Computed values

IrSbP (P2_1/c, no. 14), O incorporated on the P sublattice, in the growth regime where the defect forms most readily | r2SCAN with HSE06 band edges (remark: further charges may be stable) | ΔEf(q = +1) with the Fermi energy at the VBM 1.98 eV | ΔEf(q = 0) with the Fermi energy at the VBM 2.70 eV | ΔEf(q = -1) with the Fermi energy at the VBM 3.38 eV
Cu2Ga2Se3S (C2, no. 5), (101) face | r2SCAN+rVV10 | E_surf 0.6 J/m2
Rh(Se2O5)(SeO4) (Cc, no. 9) | r2SCAN | site-averaged Rh spin moment (incl. induced contributions) 1 μ_B
LiBrO4·3H2O (P6_3mc, no. 186) | r2SCAN+rVV10 | rms displacement of Li along c at 298 K 0.136 Å | root mean square atomic displacement (Li, ⊥ c, 298 K) 0.144 Å | rms displacement of H along c at 298 K 0.227 Å | root mean square atomic displacement (H, ⊥ c, 298 K) 0.189 Å | rms displacement of Br along c at 298 K 0.133 Å | root mean square atomic displacement (Br, ⊥ c, 298 K) 0.103 Å
silicon-arsenic-tellurium-sulfur glass (6 at.% Si, 27 at.% As, 49 at.% Te and 18 at.% S) | r2SCAN+rVV10 (remark: a learned potential made the glass; its conductivities tend to be high) | k_min(300 K) in the Cahill-Pohl model 0.26 W/(m·K) | high-temperature minimum thermal conductivity (Cahill model) 0.27 W/(m·K) | longitudinal sound velocity 2.30 km s⁻¹ | transverse sound velocity 1.25 km s⁻¹
LaAgOSe (P4/nmm, no. 129), (101) face, 11.2-Å-thick slab | PBEsol | surface IP 3.1 eV
VOF (Pmn21) | r2SCAN+U | maximum local magnetic moment 1.52 μ_B | saturation magnetization 0.71 T | energy by which FM order is favored over the best competing order 4 meV per magnetic atom
amorphous Hf0.7Lu0.3O1.85/silicon interface | r2SCAN with hybrid band edges (remark: a learned potential made the glass; this method failed its lab check) | conduction-band offset (insulator minus the semiconductor) 1.491 eV | valence-band offset (semiconductor minus the insulator) 3.492 eV
Zr2Ru (Cmcm) | r2SCAN | shortest Zr–Ru bond length 2.77 Å
Sr2TiS8O28 (P2_1/c, no. 14) | r2SCAN | principal EFG component Vzz at the Sr site 3.72 ×10²¹ V/m² | EFG asymmetry (Sr) 0.85 | Sr NQCC (absolute value) 27.4 MHz | Sr NQR frequency ν_NQR (highest line) 4.29 MHz | principal EFG component Vzz at the Ti site 3.26 ×10²¹ V/m² | EFG asymmetry (Ti) 0.16
palladium(001)–TaN-ended tantalum nitride (10−11) (tungsten carbide structure) interface | r2SCAN+rVV10 (remark: this method failed its lab check) | work of separation (WoS) 3.86 J/m2 | metal–substrate work of adhesion Wa (not exceeding 2σ_metal) 3.86 J/m2 | contact angle (CA) 33 deg
Zn4B6O12Se (I-43m) | r2SCAN (remark: signs depend on the cell's orientation) | r41^el -0.29 pm/V
C18H10N2O2S2 (Cc, no. 9) | r2SCAN+rVV10 | effective mass of electrons 9.10 m_0
LaInO3 (P6_3/mmc, no. 194) | r2SCAN | volume 16 Å^3/atom [experiment: LaInO3 (Pnma): volume = 13.97 Å³/atom (295 K, diffraction)]
TiW(110) [bcc (110)]/lanthanum hafnate (110) junction | r2SCAN+rVV10 (remark: this method failed a lab check: work of separation) | work of interfacial separation 1.43 J/m2
CdZn7Se8 (F-43m, no. 216), missing Cd atom | HSE06 | trap level Et − Ev (2+/0) 0.44 eV | trap depth Ec − Et (2+/0) 1.78 eV | trap level Et − Ev (0/-) 0.71 eV | trap depth Ec − Et (0/-) 1.50 eV | trap level Et − Ev (-/2-) 0.78 eV | trap depth Ec − Et (-/2-) 1.44 eV